crystal; symmetry; system; functional; remark; result; experiment
monoclinic Y₂MoO₆(100)/c-BN(110); -; -; r2SCAN+rVV10; -; "work of separation per unit area 1.34 J m-2; shortest distance across the interface 1.49 angstrom; potential step due to the interface dipole -2.67 eV"; -
LaZn11Al; C2/m; -; DFT (r2SCAN); -; "mean Bader charge on lanthanum atoms 1.35 e; mean Bader charge on zinc atoms -0.20 e; mean Bader charge on aluminum atoms 0.82 e"; -
IrO₆Y₃; R3̄; at 300 K; DFT (r2SCAN); -; "cutoff frequency for 50% of the phonon heat transport in 100 nm grains 75 1/cm; cutoff frequency for 90% of the phonon heat transport in 100 nm grains 178 1/cm"; -
tetragonal Ba₂ZrO₄(001)/cubic SrTiO₃(100); -; -; r2SCAN+rVV10; -; "work of separation per unit area 1.19 J m-2; shortest distance across the interface 1.84 angstrom; potential step due to the interface dipole -2.41 eV"; -
In₂Rh₂Zr; P3̄m1; -; DFT (r2SCAN); -; bulk modulus K 137 GPa; -
CoMn₂Ru; P4/mmm; -; DFT (r2SCAN); -; "resistivity × MFP, worst axis 14.5 ×10⁻¹⁶ Ω m²; transport spin polarisation 34 %"; -
C₂Cl₂Zr₃; P3m1; -; r2SCAN, for the best-conducting or the mean polarisation; above a zero of ε1 at 0.36 eV that is too damped to count; first plasmon energy Ep (best-conducting or mean polarisation) 11.91 eV; -
RbSb; P2₁2₁2₁; -; BEEF-vdW; -; enthalpy of formation -0.46 eV per atom; formation enthalpy -100 kJ/mol (298.15 K, National Bureau of Standards selected value)